Calculated properties

formula	symmetry	theory	result	measured
Nd₂Cu₂Cd	Cmmm, No. 65	DFT-r2SCAN	energy above the convex hull 0.0 meV/atom; density of states at the Fermi energy 0.79 per eV per atom; unrenormalised electronic heat capacity coefficient 9.30 mJ/(mol K²); mass density 7.64 g/cm^3	-
Sc₂ZrIn	P4/mmm, No. 123	DFT-r2SCAN	energy above the convex hull 44 meV/atom; cohesive energy per atom 4.35 eV atom⁻¹; density of states at the Fermi energy 0.68 per eV per atom; unrenormalised electronic heat capacity coefficient 6.40 mJ/(mol K²); mass density 5.34 g/cm^3	-
TlCrBr₃	Pm3̄m, No. 221	r2SCAN+U+rVV10	energy above the convex hull 36 meV/atom; density of states at the Fermi energy 0.16 per eV per atom; unrenormalised electronic heat capacity coefficient 1.85 mJ/(mol K²); mass density 5.86 g/cm^3; formation enthalpy with spin-orbit coupling -0.887 eV atom⁻¹	-
Ca₄LaAu₅	P4/mmm, No. 123	DFT-r2SCAN	energy above the convex hull 43 meV/atom; cohesive energy per atom 3.76 eV atom⁻¹; density of states at the Fermi energy 0.68 per eV per atom; unrenormalised electronic heat capacity coefficient 15.9 mJ/(mol K²); mass density 8.82 g/cm^3; formation enthalpy with spin-orbit coupling -0.830 eV atom⁻¹	-
HfTi₂Mo	P4/mmm, No. 123	DFT-r2SCAN	energy above the convex hull 71 meV/atom; cohesive energy per atom 5.34 eV atom⁻¹; density of states at the Fermi energy 1.53 per eV per atom; unrenormalised electronic heat capacity coefficient 14.40 mJ/(mol K²); mass density 8.64 g/cm^3; formation enthalpy with spin-orbit coupling -0.006 eV atom⁻¹	-
ScTi₄Rh₅	P4/mmm, No. 123	DFT-r2SCAN	energy above the convex hull 26 meV/atom; cohesive energy per atom 5.84 eV atom⁻¹; density of states at the Fermi energy 1.04 per eV per atom; unrenormalised electronic heat capacity coefficient 24.4 mJ/(mol K²); mass density 8.23 g/cm^3	-
Sc₅Co₄Rh	P4/mmm, No. 123	DFT-r2SCAN	energy above the convex hull 1 meV/atom; cohesive energy per atom 4.90 eV atom⁻¹; density of states at the Fermi energy 0.28 per eV per atom; unrenormalised electronic heat capacity coefficient 6.6 mJ/(mol K²); mass density 5.96 g/cm^3	-
Fe5Al2	R-3m	DFT-r2SCAN	energy above the convex hull 17 meV/atom; cohesive energy per atom 4.55 eV atom⁻¹; density of states at the Fermi energy 0.73 per eV per atom; unrenormalised electronic heat capacity coefficient 12.11 mJ/(mol K²); mass density 6.49 g/cm^3	-
LaPdCuGa	R3m, No. 160	DFT-r2SCAN	energy above the convex hull 75 meV/atom; cohesive energy per atom 4.29 eV atom⁻¹; density of states at the Fermi energy 0.62 per eV per atom; unrenormalised electronic heat capacity coefficient 5.84 mJ/(mol K²); mass density 7.75 g/cm^3	-
Ti₆NiGe₂	P6̄2m, No. 189	DFT-r2SCAN	energy above the convex hull 0.0 meV/atom; cohesive energy per atom 5.04 eV atom⁻¹; density of states at the Fermi energy 0.59 per eV per atom; unrenormalised electronic heat capacity coefficient 12.60 mJ/(mol K²); mass density 5.74 g/cm^3	-
Ta₃Mo₂	R3̄m, No. 166	DFT-r2SCAN	energy above the convex hull 0.0 meV/atom; cohesive energy per atom 7.20 eV atom⁻¹; density of states at the Fermi energy 0.74 per eV per atom; unrenormalised electronic heat capacity coefficient 8.70 mJ/(mol K²); mass density 14.41 g/cm^3; formation enthalpy with spin-orbit coupling -0.182 eV atom⁻¹	-
Pd₅Cu₂Sn	I4/mmm, No. 139	DFT-r2SCAN	energy above the convex hull 67 meV/atom; cohesive energy per atom 4.19 eV atom⁻¹; density of states at the Fermi energy 0.39 per eV per atom; unrenormalised electronic heat capacity coefficient 7.28 mJ/(mol K²); mass density 10.88 g/cm^3; formation enthalpy with spin-orbit coupling -0.241 eV atom⁻¹	-
La₈Sb₅Se	I4̄, No. 82	r2SCAN+rVV10	energy above the convex hull 41 meV/atom; cohesive energy per atom 5.02 eV atom⁻¹; density of states at the Fermi energy 1.10 per eV per atom; unrenormalised electronic heat capacity coefficient 36.3 mJ/(mol K²); mass density 6.79 g/cm^3; formation enthalpy with spin-orbit coupling -1.412 eV atom⁻¹	-
Fe₃B₂	P4/mbm, No. 127	DFT-r2SCAN	energy above the convex hull 0.0 meV/atom; cohesive energy per atom 5.53 eV atom⁻¹; density of states at the Fermi energy 0.43 per eV per atom; unrenormalised electronic heat capacity coefficient 5.10 mJ/(mol K²); mass density 7.11 g/cm^3	-
Zr₃GaC	Cmcm, No. 63	DFT-r2SCAN	energy above the convex hull 0.0 meV/atom; cohesive energy per atom 6.29 eV atom⁻¹; density of states at the Fermi energy 0.63 per eV per atom; unrenormalised electronic heat capacity coefficient 7.45 mJ/(mol K²); mass density 6.63 g/cm^3	-
ordered Ba₀.₅Ca₀.₅Pd	Amm2, No. 38	DFT-r2SCAN	energy above the convex hull 40 meV/atom; cohesive energy per atom 3.67 eV atom⁻¹; density of states at the Fermi energy 0.18 per eV per atom; unrenormalised electronic heat capacity coefficient 0.86 mJ/(mol K²); mass density 6.00 g/cm^3	-
Ba₃Au₃Zn	C2/m, No. 12	DFT-r2SCAN	energy above the convex hull 13 meV/atom; cohesive energy per atom 3.24 eV atom⁻¹; density of states at the Fermi energy 0.66 per eV per atom; unrenormalised electronic heat capacity coefficient 10.85 mJ/(mol K²); mass density 8.07 g/cm^3; formation enthalpy with spin-orbit coupling -0.689 eV atom⁻¹	-
BaZnGa₂Sn	Imm2, No. 44	DFT-r2SCAN	energy above the convex hull 37 meV/atom; cohesive energy per atom 2.94 eV atom⁻¹; density of states at the Fermi energy 0.25 per eV per atom; unrenormalised electronic heat capacity coefficient 2.95 mJ/(mol K²); mass density 6.36 g/cm^3; formation enthalpy with spin-orbit coupling -0.451 eV atom⁻¹	-
Mg4Pt2GaAl	P-6m2	DFT-r2SCAN	energy above the convex hull 0.0 meV/atom; cohesive energy per atom 3.81 eV atom⁻¹; density of states at the Fermi energy 0.27 per eV per atom; unrenormalised electronic heat capacity coefficient 5.04 mJ/(mol K²); mass density 6.85 g/cm^3; formation enthalpy with spin-orbit coupling -0.725 eV atom⁻¹	-
Ti₈Si	I4/mmm, No. 139	DFT-r2SCAN	energy above the convex hull 78 meV/atom; cohesive energy per atom 4.84 eV atom⁻¹; density of states at the Fermi energy 1.28 per eV per atom; unrenormalised electronic heat capacity coefficient 27.09 mJ/(mol K²); mass density 4.61 g/cm^3	-
ZrTiMoIr	F4̄3m, No. 216	DFT-r2SCAN	energy above the convex hull 59 meV/atom; cohesive energy per atom 6.36 eV atom⁻¹; density of states at the Fermi energy 0.92 per eV per atom; unrenormalised electronic heat capacity coefficient 8.68 mJ/(mol K²); mass density 10.77 g/cm^3; formation enthalpy with spin-orbit coupling -0.578 eV atom⁻¹	-
Ca3AgGa	Cmcm	DFT-r2SCAN	energy above the convex hull 44 meV/atom; cohesive energy per atom 2.71 eV atom⁻¹; density of states at the Fermi energy 0.65 per eV per atom; unrenormalised electronic heat capacity coefficient 7.65 mJ/(mol K²); mass density 3.51 g/cm^3	-
LiFeAs	P4/nmm	DFT-r2SCAN	energy above the convex hull 0.0 meV/atom; cohesive energy per atom 3.53 eV atom⁻¹; density of states at the Fermi energy 0.08 per eV per atom; unrenormalised electronic heat capacity coefficient 0.54 mJ/(mol K²); mass density 4.84 g/cm^3	Sommerfeld coefficient = 9.99 mJ/(mol K²) (above the critical temperature, by relaxation calorimetry, on a single crystal)
SrCuAl₂	R3m, No. 160	DFT-r2SCAN	energy above the convex hull 56 meV/atom; cohesive energy per atom 3.49 eV atom⁻¹; density of states at the Fermi energy 0.38 per eV per atom; unrenormalised electronic heat capacity coefficient 3.56 mJ/(mol K²); mass density 3.71 g/cm^3	-
Sc₂IrAl₃	P6₃/mmc, No. 194	DFT-r2SCAN	energy above the convex hull 0.0 meV/atom; cohesive energy per atom 5.20 eV atom⁻¹; density of states at the Fermi energy 0.25 per eV per atom; unrenormalised electronic heat capacity coefficient 3.54 mJ/(mol K²); mass density 5.90 g/cm^3; formation enthalpy with spin-orbit coupling -0.868 eV atom⁻¹	-
3R-La₂Ni₇	-	DFT-r2SCAN	energy above the convex hull 0.0 meV/atom; cohesive energy per atom 4.75 eV atom⁻¹; density of states at the Fermi energy 0.66 per eV per atom; unrenormalised electronic heat capacity coefficient 14.04 mJ/(mol K²); mass density 8.66 g/cm^3	La2Ni7 (Ce2Ni7 type, P63/mmc): density = 8.36 g/cm³ (X-ray density, X-ray powder diffraction)
CrNiIr₂	I4/mmm, No. 139	DFT-r2SCAN	energy above the convex hull 79 meV/atom; cohesive energy per atom 5.71 eV atom⁻¹; density of states at the Fermi energy 0.89 per eV per atom; unrenormalised electronic heat capacity coefficient 8.44 mJ/(mol K²); mass density 15.84 g/cm^3; formation enthalpy with spin-orbit coupling -0.116 eV atom⁻¹	-
Mo₂Cr	P3̄m1, No. 164	DFT-r2SCAN	energy above the convex hull 106 meV/atom; cohesive energy per atom 4.81 eV atom⁻¹; density of states at the Fermi energy 0.32 per eV per atom; unrenormalised electronic heat capacity coefficient 2.28 mJ/(mol K²); mass density 9.13 g/cm^3	-
Au₈Zn₂Sn	C2/m, No. 12	DFT-r2SCAN	energy above the convex hull 32 meV/atom; cohesive energy per atom 3.15 eV atom⁻¹; density of states at the Fermi energy 0.23 per eV per atom; unrenormalised electronic heat capacity coefficient 6.1 mJ/(mol K²); mass density 15.66 g/cm^3; formation enthalpy with spin-orbit coupling -0.099 eV atom⁻¹	-
CaMg₂Au₂In₂	R3̄m, No. 166	DFT-r2SCAN	energy above the convex hull 73 meV/atom; cohesive energy per atom 2.98 eV atom⁻¹; density of states at the Fermi energy 0.36 per eV per atom; unrenormalised electronic heat capacity coefficient 5.88 mJ/(mol K²); mass density 7.44 g/cm^3; formation enthalpy with spin-orbit coupling -0.551 eV atom⁻¹	-
La₃RuZn	P1̄, No. 2	DFT-r2SCAN	energy above the convex hull 47 meV/atom; cohesive energy per atom 4.19 eV atom⁻¹; density of states at the Fermi energy 0.74 per eV per atom; unrenormalised electronic heat capacity coefficient 8.70 mJ/(mol K²); mass density 6.83 g/cm^3	-
AsTe₂	Pnma, No. 62	r2SCAN+rVV10	energy above the convex hull 95 meV/atom; cohesive energy per atom 2.60 eV atom⁻¹; density of states at the Fermi energy 0.31 per eV per atom; unrenormalised electronic heat capacity coefficient 2.19 mJ/(mol K²); mass density 6.28 g/cm^3; formation enthalpy with spin-orbit coupling 0.091 eV atom⁻¹	-